Calculated properties

B2 MgY (Pm-3m), +2.4% uniaxial strain along [110], other dimensions held by AM05 -> DOS within ~0.2 eV of EF 1.252 states/eV per atom, Fermi-surface average of vF 2.948 10⁵ m/s, isotropically averaged Drude plasma energy 3.851 eV, product of resistivity and electron mean free path, averaged over directions 11.40 10⁻¹⁶ Ω m², energy relative to the unstrained structure 3.997 meV per atom, uniaxial stress (+ tensile, − compressive) 2.041 GPa
monoclinic AsN4S4F5 (P21/m, no. 11) by r²SCAN+D4 -> density 2.68 g/cc, formation energy with respect to competing phases 274 meV per atom
trigonal CsRe(PO4)2 (P-3, no. 147) by r2SCAN meta-GGA -> density 4.45 g/cc, formation energy with respect to competing phases 20 meV per atom, energy of cohesion 5.32 eV atom⁻¹
rhombohedral MgGeO2 (R-3m, no. 166) by SevenNet-0 (machine-learned potential) -> incompressibility 136 GPa
tetragonal HgMoO4 (I41/a, no. 88) by the Wannier-Mott model (on r²SCAN's masses and permittivity) -> Wannier-Mott exciton binding energy 0.215 eV, Wannier-Mott exciton radius 6.2 angstrom
tetragonal ordered Sn0.2Si0.8C (I-4m2, no. 119) by r2SCAN meta-GGA -> me* 0.29 m_0
cubic Ti (Fm-3m, no. 225), (111) plane strained biaxially by +1.6% by r2SCAN meta-GGA -> theoretical electronic band gap 0.00 eV; vs experiment: unstrained Ti (hexagonal): band gap = 0 eV (a metal, no gap)
tetragonal CsRh2P2 (I4/mmm, no. 139) by r²SCAN+rVV10 -> formation energy per atom -0.86 eV atom⁻¹
tetragonal NaMgSb (P4/nmm, no. 129) by HSEsol -> atomic volume 26.9 Å3/atom; vs experiment: volume = 27.57 Å³/atom (diffraction)
BiSbSTe2, sheet, two layers, turned 180°, Te over Te by RPBE+D3 -> binding energy per unit area between the two layers 0.170 J/m²
triclinic KI3 (P-1, no. 2) by DFT (PBE) -> magnetic moment per atom 0.00 μB/atom
hexagonal ordered Rb0.5Na0.5Te (P63/mmc, no. 194) by r²SCAN+rVV10 -> density 3.76 g/cc, formation energy with respect to competing phases 80 meV per atom, energy of cohesion 2.62 eV atom⁻¹
tetragonal TiVIr3Zn (P4/nmm, no. 129) by r2SCAN meta-GGA -> maximum local magnetic moment 0.80 μ_B, μ_0M_s 0.00 T, absolute spin polarisation at the Fermi level 0.0 %, FM stabilisation energy against the most favourable competing order -4 meV per magnetic atom
orthorhombic ordered Mg0.5Zn0.5Al (Cmcm, no. 63), wavelength: 532, thickness: 10 by PBEsol, from the optical spectrum -> plasma frequency ωp of the free electrons 6.95 eV
monoclinic Sn2Ge2Se2TeS (Pm, no. 6), 2/2 superlattice by r²SCAN+rVV10 -> mean nearest-neighbour (NN) distance of tellurium for a coordination number of 3 2.840 angstrom, mean nearest-neighbour (NN) distance of sulfur for a coordination number of 3 2.558 angstrom
rhombohedral Y2BiAs (R-3m, no. 166) by r²SCAN+rVV10 -> density 6.95 g/cc, formation energy with respect to competing phases 29 meV per atom, energy of cohesion 5.03 eV atom⁻¹, density of states at the Fermi level 0.13 per eV per atom
monoclinic ordered W0.25Mo0.75 (P2/m, no. 10) by DFT (PBEsol) -> incompressibility 291 GPa
orthorhombic TaMoN2 (Imm2, no. 44) by DFT (PBE) -> DOS within ~0.2 eV of EF 0.341 states/eV per atom, Fermi-surface average of vF 5.032 10⁵ m/s
CsTlSrTe3 (Cmcm) by DFT (PBE) -> density 5.00 g/cc, formation energy with respect to competing phases 43 meV per atom, energy of cohesion 2.86 eV atom⁻¹
monoclinic Dy5S6 (C2/m, no. 12) by r2SCAN meta-GGA (remark: 4f moments left out) -> magnetic moment per atom 0.00 μB/atom
InGa2B3N6 (P3m1), at 4.5 GPa by DFT (PBE) (remark: doubtful) -> theoretical electronic band gap 0.59 eV
hexagonal Gd2Re3Ru (P63/mmc, no. 194) by r2SCAN meta-GGA -> incompressibility 194 GPa
tetragonal NpOS (P4/nmm, no. 129) by r2SCAN meta-GGA -> theoretical electronic band gap 0.00 eV
tetragonal ScZr (P4/mmm, no. 123) by r2SCAN meta-GGA -> atomic volume 23.8 Å3/atom
cubic Cr2WN4 (Fd-3m, no. 227) by r2SCAN meta-GGA -> density 7.77 g/cc, formation energy with respect to competing phases 6 meV per atom, energy of cohesion 5.56 eV atom⁻¹
vacancy-ordered double perovskite Tl2ZrCl6 by r2SCAN meta-GGA -> formation energy per atom -1.77 eV atom⁻¹
tetragonal Ba3NiS5 (I4/mcm, no. 140) by r2SCAN meta-GGA -> density 4.37 g/cc, formation energy with respect to competing phases 139 meV per atom, energy of cohesion 4.46 eV atom⁻¹, density of states at the Fermi level 0.62 per eV per atom
tetragonal K2UTcO6 (P4/mmm, no. 123) by r2SCAN meta-GGA -> density 6.11 g/cc, formation energy with respect to competing phases 81 meV per atom, energy of cohesion 5.49 eV atom⁻¹, density of states at the Fermi level 0.36 per eV per atom
DyCl3 (Cmcm) by HSE06 hybrid DFT (remark: 4f levels left out) -> theoretical minimum vertical gap between the valence and conduction bands 4.96 eV
BaAg4TeSe2 (P4/mmm) by r²SCAN+rVV10 -> G-modulus 18 GPa, modulus of elasticity in tension 49 GPa
MnMgSSe, atomically thin sheet by HSE06 hybrid DFT (remark: not the ground state) -> magnetic moment per atom 1.25 μB/atom
B2 RhAl by rev-vdW-DF2 -> atomic volume 13.3 Å3/atom